Calculated properties

PET-OMat run on PaFeO4 (space group I41/amd, No. 141) finished: (∂P/∂T)_V at 300 K (MLIP) = 1.99 MPa/K
r2SCAN+rVV10 run on ThOI2 (space group P63/mmc) finished: calculated E_gap = 1.83 eV
GGA-PBEsol run on CuSi2P3 (space group Imm2) finished: average linear CTE at 300 K from full quasi-harmonic PBEsol calculations = 4.4 10⁻⁶/K, fraction of the positive thermal expansion canceled by negative-Grüneisen modes at 300 K (PBEsol) = 20 %
GGA-PBEsol run on CuAu(CN)2 (space group P6/mmm) finished: average volume per atom = 15.9 Å3/atom
GGA-PBEsol run on AlCuAgTi (space group P4mm, No. 99) finished: wavenumber of the lowest-lying optical phonon at the Brillouin zone centre (negative if imaginary) = 123.0 cm^-1, phonon-limited in-plane resistivity ρab at 300 K = 15.37 μΩ cm, phonon-limited resistivity along the c axis at 300 K = 22.30 μΩ cm, λe-ph = 0.347, electron mean free path (EMFP) at 300 K = 6.485 nm
r²SCAN run on CoVO3 (space group Pna21) (remark: the magnetic order is undecided) finished: max. atomic moment = 2.53 μB
PET-OMat-S (machine-learned potential) run on Ga6P5As (space group C222, No. 21) finished: wavenumber of the lowest-lying optical phonon at the Brillouin zone centre (negative if imaginary) = 85.76 cm^-1
r²SCAN run on SrCaAl4 (space group F-43m) finished: ΔHf = -0.31 eV atom⁻¹
GGA-PBEsol run on MoLi4O5 (space group P-1, No. 2), compare: structure finished: GGA-PBEsol atomic volume = 8.74 Å3/atom, formation energy calculated with the PBEsol functional = -2.171 eV atom⁻¹; vs experiment: volume = 8.91 Å³/atom (diffraction)
r2SCAN+rVV10 run on HgIn2S4 (space group R3m) finished: average volume per atom = 24.6 Å3/atom; vs experiment: HgIn2S4 (Fd-3m): volume = 22.57 Å³/atom (diffraction)
r2SCAN+rVV10, averaged at 300 K run on ZrSe2Cl2 (space group C2/m, No. 12) finished: avg. mh* = 1.31 mₑ
GGA-PBEsol run on rutile GeO2, (001) biaxial strain, ε = +1.5% finished: calculated E_gap = 1.48 eV; vs experiment: unstrained GeO2 (rutile, P42/mnm): band gap = 4.68 eV (10 K, optical absorption)
BLYP run on zinc-blende MgS finished: average volume per atom = 23.7 Å3/atom; vs experiment: MgS (Fm-3m): volume = 17.61 Å³/atom (diffraction)
GGA-PBE run on rhombohedral Al4C3 (space group R-3m, No. 166) finished: calculated E_gap = 1.30 eV; vs experiment: band gap = 3.0 eV (approximate value)
r2SCAN+D4, averaged at 300 K run on Si6IBr (space group P2/m, No. 10) finished: avg. mh* = 0.51 mₑ
r2SCAN+rVV10 run on Na(HF)2F·H2O (space group C2, No. 5) finished: calculated density = 1.88 g/cm³, cohesion energy = 3.57 eV atom⁻¹